Computed values

Crystal; Space group; Case; expt.; Theory; Remark; Result
Cr3FeP4; Pm; -; -; r2SCAN; -; energy of formation -0.48 eV/atom
Sr2LaWO6; P-1; -; -; r2SCAN+U; -; largest spin moment within a sphere 0.91 μB
spinel MnFe2O4; Fd-3m; Pt dopant on a Fe site (Pt_{Fe}), substituted fraction x = 1/8; -; r2SCAN; -; "density of states within about 0.4 eV of the Fermi level 0.289 states/eV per atom; spin polarisation near the Fermi level -59.12 %; net spin moment of the cell 54 μB; largest spin moment on one atom 4.264 μB"
MgZn2O3; Pm; -; MgZn2O3 (alloy, P63mc): band gap 3.99 eV (film, optical transmission); LDA; -; "calculated widest gap near the Fermi level 1.258 eV; calculated gap between filled and empty levels 1.258 eV"
RbFe(SO4)2; P-3; -; -; r2SCAN+U; -; "nearest neighbours (S–O) 1.45 Å; nearest neighbours (Fe–O) 2.00 Å; nearest neighbours (Rb–O) 2.99 Å"
MgSiP2; Pna21; P vacancy, site 4a at 0.1 0.15 0.4; -; r2SCAN with HSE06 band edges; further charges may be stable; emission width at 300 K (electron capture at charge +1) 0.30 eV
Ag2Zn2O5; P4_2mc; -; -; r2SCAN; -; net moment 0.00 μB/atom
LaSc4Ag5; P4/mmm; -; -; r2SCAN; -; "electrons per atom (filled shells, La 5d) 2.5; band centre from the Fermi level (filled shells, La 5d) -1.51 eV; electrons per atom (filled shells, La 4f) 0.2; band centre from the Fermi level (filled shells, La 4f) -1.29 eV; electrons per atom (filled shells, Sc 3d) 1.8; band centre from the Fermi level (filled shells, Sc 3d) -1.76 eV"